Task: estimate the HSE result for a silver-for-silicon substitution (AgSi) in amorphous Si–O (33.3 at.% Si and 66.7 at.% O) (averaged over sites) (remark: this method failed its lab check; a learned potential made the glass; HSE06 spreads holes too much in silica).
Answer: (0/−1) level relative to the valence band maximum 2.43 eV, (0/−1) level's depth below the conduction band minimum 5.06 eV, (−1/−2) level relative to the valence band maximum 4.71 eV and (−1/−2) level's depth below the conduction band minimum 2.78 eV

Task: estimate the r²SCAN result for amorphous Hf₀.₆₈Ti₀.₃₂O₂ (remark: a learned potential made the glass).
Answer: total dielectric constant (electronic + ionic) 21.021

Task: estimate the r²SCAN result for Ti3Rh4Zn (R-3m).
Answer: absorption cross section per unit volume of a small sphere in water from 400 to 700 nm 8.0 μm²/μm³ and absorption cross section per unit volume of a small sphere in water from 700 to 1350 nm 5.4 μm²/μm³

Task: estimate the r2SCAN+rVV10 result for the Be(0001)–LaInO₃(010) (orthorhombic perovskite structure) interface (remark: the interface didn't stay intact).
Answer: interfacial separation 0.63 Å

Q: What does r²SCAN give for Sr2IrO3 (Immm)?
A: The volume per atom is 15.1 Å³/atom.

Q: What does r²SCAN give for Ca₂Au₇Sn (P4̄m2)?
A: The reflectivity at 450 nm is 43 %, the reflectivity at 550 nm is 58 %, the reflectivity at 633 nm is 66 % and the reflectivity at 650 nm is 66 %.

Q: What does r2SCAN+rVV10 give for Tl2LaAcSe4 (P2/m)?
A: The n-type DOS effective mass is 1.3 m0, the NC (300 K) is 3.8e+19 cm⁻³, the ΔE to next CB is 0.08 eV, the hole mass is 0.37 m0, the valence band DOS mass is 0.36 m0 and the effective density of states in the valence band at 300 K is 5.5e+18 cm⁻³.

Q: What does r2SCAN+DMFT at 600 K with a fixed double counting, paramagnetic give for YMoC₂ (Pnma)?
A: The paramagnetic DMFT band gap is 0.0 eV, the m*/m_band (DMFT) is 1.04, the DMFT electronic specific heat coefficient per formula unit is 3.5 mJ/(mol K²), the instantaneous local moment (DFT+DMFT) is 1.707 Bohr magnetons and the DMFT local moment m_loc on long timescales is 0.05 Bohr magnetons.

Q: What does r²SCAN give for Cu₂GaAlSe₄ (I4̄)?
A: The mean atoms-in-molecules (AIM) charge on Cu is 0.42 e, the mean atoms-in-molecules (AIM) charge on Ga is 1.07 e, the mean atoms-in-molecules (AIM) charge on Al is 2.20 e and the mean atoms-in-molecules (AIM) charge on Se is -1.03 e.

Task: estimate the r2SCAN + SOC result for LaAgOTe (P4/nmm).
Answer: S (undoped, τ ∝ 1/DOS, 900 K) 916 μV K⁻¹

Task: estimate the r²SCAN result for cubic Laves phase NbCo₂ (+3% (001) biaxial strain).
Answer: volume per atom 12.8 Å³/atom
When unstrained NbCo2 (Fd-3m) is measured, the volume is 12.95 Å³/atom (diffraction).

Task: estimate the HSE result for a (010) slab of orthorhombic SrPbO₃ (top layer SrO, then O, from the bulk band edges).
Answer: surface electron affinity 3.70 eV

Task: estimate the r2SCAN+rVV10 with HSE06 band edges result for a vacant phosphorus site (VP) in CuPt-ordered In₂AsP.
Answer: zero-phonon line for hole capture in charge state 0 0.54 eV, reorganization energy for hole capture by the q = 0 defect 0.35 eV, mean phonon energy ħω for hole capture at q = 0 13 meV, Huang–Rhys factor (lower bound) for hole capture in the 0 charge state 27.2 and classical activation energy for non-radiative capture of a hole by the defect with charge 0 0.03 eV

Q: What does r2SCANh give for CaCu₂O₃ (C2/c)?
A: The computed direct band gap is 2.51 eV, the density is 5.19 g/cm³ and the decomposition energy (negative if stable) is 40 meV/atom.

Q: What does r²SCAN give for K₄SnO₄ (P1̄)?
A: The principal EFG component Vzz at the Sn site is -3.63 ×10²¹ V/m² and the electric field gradient asymmetry η at the tin nucleus is 0.54.

Task: estimate the r2SCAN+rVV10 result for LaY₂ScS₆ (R3).
Answer: E_form -2.33 eV/atom

Q: What does r2SCAN + SOC give for positive charge carriers (holes) in La₆BO₆N₃ (Cmcm) (remark: The undoped crystal's own electrons and holes change the coefficient by 10 μV/K or more up to 10¹⁸ per cm³ at 900 K, and the second set's often at heavier doping and lower temperature too. Those values hang on the gap, and on giving electrons and holes the same relaxation time. r2SCAN usually makes a gap too narrow. HSE06 gives these bands a gap of 2.02 eV)?
A: The thermopower S with 1e+18 carriers/cm³ at 900 K is 713 μV K⁻¹, the thermopower S with 1e+19 carriers/cm³ at 900 K is 532 μV K⁻¹, the thermopower S with 1e+20 carriers/cm³ at 900 K is 333 μV K⁻¹ and the thermopower S with 1e+21 carriers/cm³ at 900 K is 124 μV K⁻¹.

Task: estimate the r²SCAN result for the (11-1) surface of Ba3Sr2Ge2N6 (C2/c).
Answer: surface ionization potential (IP) 2.25 eV

Task: estimate the r²SCAN result for a (314̄2) slab of La₆TaO₁₂ (R3̄).
Answer: work function Φ 5.10 eV

Task: estimate the B3LYP result for huntite-type GdFe₃(BO₃)₄.
Answer: computed band gap 3.63 eV

Task: estimate the r²SCAN result for Ca4BiAsO (I4mm).
Answer: bulk elastic modulus 51 GPa

Task: estimate the r²SCAN result for Ag2ZnGeS4 (Pmn21).
Answer: second-order elastic constant C44 15.3 GPa, second-order elastic constant C55 17.2 GPa and second-order elastic constant C66 15.4 GPa

Task: estimate the r2SCAN shifted to the HSE06 gap result for brownmillerite Sr₂In₂O₅.
Answer: computed absorption onset relative to the band gap 1.08 eV, direct-transition absorption onset at α = 10 × 10⁴ cm⁻¹ 3.98 eV, linear absorption coefficient (direct transitions, 589 nm) 0.00 per μm and ideal PCE at 0.5 μm absorber thickness (direct transitions only) 1.2 %

Q: What does r²SCAN give for AlF₃ (Pm3̄m)?
A: The second-order elastic constant C11 is 324 GPa, the second-order elastic constant C12 is 42.7 GPa and the second-order elastic constant C44 is 59.2 GPa.